At the HSE06 level, a substitutionally disordered alloy of AgGaSSe [I-42d] shows a calculated band gap with spin-orbit coupling of 1.76 eV and a calculated gap bowing of 0.18 eV. Measurements on AgGaSSe (alloy, I-42d) find a band gap of 2.33 eV (nanostructure, UV-vis absorption edge extrapolation).
At the PBEsol level, Ba2Lu2O5 [P4/mmm] (+1.5% biaxial strain in the (001) plane) shows a lowest optical phonon at the zone centre (negative if imaginary) of -33.64 cm⁻¹, a mean electronic relative permittivity of 4.440, a long-wavelength refractive index (mean over directions) of 2.107 and a birefringence (extraordinary less ordinary index) of 0.038.
At the r2SCAN+rVV10 level, C₂H₅Cl [P2₁/c] shows a mean Bader basin volume (C) of 9.2 Å³, a mean Bader basin volume (H) of 6.3 Å³ and a mean Bader basin volume (Cl) of 30.0 Å³.
According to r2SCAN, ZnRh₄Nb₃ [Pmma] has a states at the Fermi level per eV per atom of its element (Nb 4d) of 0.82, a states at the Fermi level per eV per atom of its element (Rh 4d) of 0.36 and a states at the Fermi level per eV per atom of its element (Zn 3d) of 0.015.
At the r2SCAN+rVV10+SOC level, BaRhIrSn2 [I-4m2] shows a volume of 23.7 Å³ per atom.
According to r2SCAN shifted to the HSE06 gap, AgBaB₃S₆ [Cc] has a refractive index at long wavelengths of 2.15, an electronic permittivity of 4.64, a refractive index at 589 nm of 2.26, a birefringence at long wavelengths of 0.378, a birefringence at 589 nm of 0.453 and a Abbe number of 14.
According to r2SCAN, HgSrAs₂O₇ [P-1] has a mean Bader charge (Sr) of 1.71 e, a mean Bader charge (Hg) of 1.19 e, a mean Bader charge (As) of 2.81 e and a mean Bader charge (O) of -1.22 e.
According to r2SCAN, antiperovskite TlTi₃C has an elastic constant (C11) of 285 GPa, an elastic constant (C12) of 90.7 GPa and an elastic constant (C44) of 72.7 GPa.
According to r2SCAN, Al₂AuNi₃ [P4/mmm] has a shear modulus of 59.2 GPa, a Young's modulus of 160 GPa, a Poisson ratio of 0.35, a density of 9.50 g/cm³, a hydrostatic bulk modulus of 180 GPa and a universal anisotropy index of 4.1.
At the PBEsol+DMFT level, Pt₂TiSe₆ [P-3m1] shows a largest lasting moment of a d shell in the paramagnet of 0.105 μB, a largest instantaneous moment of a d shell of 1.463 μB and a mass enhancement of the quasiparticles of 1.102.
According to r2SCAN+rVV10, TiNBr on SnSe2 has a binding energy of 11.24 meV/Å², a spacing of 3.473 Å and an interface dipole of -0.017 eV.
At the HSE06+BSE level, Cd₂PCl₂ [C2/m] shows a refractive index at 589 nm with excitons of 2.574.
At the r2SCAN level, Zr6NiIr5 [Immm] shows a permittivity at 633 nm (ε1) of -1.9 and a permittivity at 633 nm (ε2) of 13.
At the r2SCAN level, NiMn₃Zr₂ [R-3m] shows a shear modulus of 82.5 GPa, a Young's modulus of 198 GPa, a Poisson ratio of 0.20, a density of 7.03 g/cm³, a hydrostatic bulk modulus of 109 GPa and a universal anisotropy index of 0.09.
According to r2SCAN+U, U₃PaK₄O₁₂ [Im-3m] has a mean electron mass of 2.50 electron masses.
At the HSE06 level, SnMgY₂C [P4/mmm] shows a calculated band gap of 0.00 eV.
According to HSE06, PtCuSb(110) surface [F-43m] (12.9 Å film) (remark: doubtful: it includes the strain energy of another functional's geometry) has a surface energy of 0.93 J/m².
At the r2SCAN level, K5NaO3 [C2/m] shows a distance to the next valence band of 0.00 eV.
At the r2SCAN+rVV10 level, C₁₈H₂₂CuN₄O₈ [P-1] shows a mean Bader basin volume (N) of 11.8 Å³, a mean Bader basin volume (H) of 5.0 Å³, a mean Bader basin volume (Cu) of 10.8 Å³, a mean Bader basin volume (C) of 8.3 Å³ and a mean Bader basin volume (O) of 16.7 Å³.
At the r2SCAN+rVV10 level, PbNaKCl₆ [P-31c] shows a volume of 29.7 Å³ per atom.
According to r2SCAN+rVV10, amorphous zirconium hafnium aluminum oxide (Hf/(Zr+Hf+Al) = 0.35, Al/(Zr+Hf+Al) = 0.29) (remark: a learned potential made the glass; this method failed its lab check; its conductivities tend to be low) has a Allen-Feldman thermal conductivity at 300 K of 0.933 W/(m K) and a thermal diffusivity at 300 K of 0.365 mm²/s.
At the PBEsol level, Cu₅NiCo₄ [Cm] shows an energy of formation of 0.14 eV per atom.
According to r2SCAN, V₄ZnCu₃O₁₄ [P1] has a magnetisation of 0.040 T.
At the r2SCAN level, GaGe₁₄As [F-43m] shows a bulk modulus of 69 GPa.